According to r2SCAN meta-GGA, MoCoGa in I4mm has a formation energy from the elements of -0.06 eV per atom.

At the SG4 level, In2GaAlP3Sb in Cm shows a formation energy from the elements of -0.17 eV per atom.

According to r2SCAN meta-GGA, HfTaSnC in P-3m1 has a formation energy from the elements of -0.61 eV per atom.

Experiment gives LuNi (Pnma) a formation enthalpy of -95 kJ/mol, or -0.49 eV per atom (by high-temperature direct synthesis calorimetry). At the r2SCAN meta-GGA level, LuNi in Pnma shows a formation energy from the elements of -0.45 eV per atom.

According to r2SCAN meta-GGA, LaMg5Ir2 in Immm has a formation energy from the elements of -0.42 eV per atom.

At the r2SCAN+rVV10 level, Y3Ag3SnSe8 in R-3m shows a formation energy from the elements of -1.18 eV per atom.

According to r2SCAN meta-GGA, YPd2Ga3 in P6/mmm has a formation energy from the elements of -0.79 eV per atom.

Experimentally, Mg10Si3O14(OH)4 (superhydrous B, Pnnm) has a formation enthalpy of -9328 kJ/mol, or -2.762 eV/atom (298 K, drop-solution calorimetry). According to optB88-vdW, Mg10Si3O14(OH)4 in Pnn2 has a formation energy from the elements of -2.72 eV per atom.

According to r2SCAN meta-GGA, tantalum in P6/mmm has a formation energy from the elements of 0.11 eV per atom.

According to DFT (PBEsol), Zn5S3Se2 in R3m has a formation energy from the elements of -0.75 eV per atom.

At the PET-OMat-S (machine-learned potential) level, TiRhCu in C2/c shows a formation energy from the elements of -0.47 eV per atom.

According to r2SCAN meta-GGA, Hf3NiPd3As4 in Pm has a formation energy from the elements of -0.82 eV per atom.

At the r2SCAN meta-GGA level, Ba3HfGeO7 in I4mm shows a formation energy from the elements of -3.06 eV per atom.

According to r2SCAN+U+rVV10, CsCaTiBr6 in C2 has a formation energy from the elements of -1.85 eV per atom.

At the r2SCAN meta-GGA level, Ag2AlBSe4 in I-4 shows a formation energy from the elements of -0.42 eV per atom.

As measured, Ba2SiO4 (Pnma) has a formation enthalpy of -2287.8 kJ/mol (298 K). According to r2SCAN meta-GGA, beta-K2SO4-type barium orthosilicate has a formation energy from the elements of -3.26 eV per atom.

At the DFT (PBEsol) level, NbMnGaC in P-6m2 shows a formation energy from the elements of -0.36 eV per atom.

At the r2SCAN+rVV10 level, Al9Sb7Te3 in Cm shows a formation energy from the elements of -0.29 eV per atom.

According to r2SCAN meta-GGA, Nb5MoB12 in R-3m has a formation energy from the elements of -0.67 eV per atom.

At the r2SCAN+rVV10 level, CsRb2NbTe4 in I-42m shows a formation energy from the elements of -0.96 eV per atom.

At the GAM level, Zr3S2Te2Se2 in P1 (P1 ordering, 60% unlike pairs) (remark: doubtful: it includes the strain energy of another functional's geometry) shows a formation energy from the elements of -0.80 eV per atom.

At the rev-vdW-DF2 level, HfTaTeSSe2 in C2/m shows a formation energy from the elements of -1.00 eV per atom.

At the r2SCAN+U level, Li2CoGeO4 in Pc shows a formation energy from the elements of -1.99 eV per atom.

According to r2SCAN meta-GGA, Ce2RhIr3Si4 in P-4m2 has a formation energy from the elements of -1.13 eV per atom.